Calculated properties

La₃Sc₅O₁₂ (Ia3̄d) / r²SCAN / average volume per atom: 14 Å³/atom
NaFeSiBO₆ (P2₁) / r²SCAN / average volume per atom: 10 Å³/atom
BaLaAlGeO₆ (F4̄3m) / HSE / average volume per atom: 11 Å³/atom
K₂B₁₂F₁₂·2H₂O (P2₁/c) / r²SCAN / average volume per atom: 12 Å³/atom; vs measured: volume 11.50 Å³/atom (110 K, diffraction)
CaCo₃SiGe₃O₁₂ (R3̄) / GGA-PBEsol / average volume per atom: 9 Å³/atom
BaSrSiS₄ (Pnma) / HSE / average volume per atom: 25 Å³/atom
Zn₄Se₂STe (Pm) / BEEF-vdW (remark: doubtful: it relaxed to a cell whose proportions differ from the given one's by over 8%) / average volume per atom: 26 Å³/atom
Ni2MnAl (P4/mmm) / r²SCAN / average volume per atom: 12 Å³/atom
PuRhAsH (P4/nmm) / r²SCAN / average volume per atom: 15 Å³/atom
CaNiOS (Cmc2₁) / HSE (remark: doubtful: it relaxed to a cell whose proportions differ from the given one's by over 8%) / average volume per atom: 16 Å³/atom
CaVI₄ (P2/m) / r2SCAN+D3(BJ) / average volume per atom: 36 Å³/atom
Cs₅Fe₃O₆ (P2₁2₁2₁) / r2SCAN+U / average volume per atom: 23 Å³/atom